CuAu-ordered CuAlSe2, uniaxially strained by +0.8% along [110] | LDA | volume: 20.2 Å³ per atom; vs expt.: unstrained CuAlSe2 (I-42d): volume = 21.54 Å³/atom (diffraction)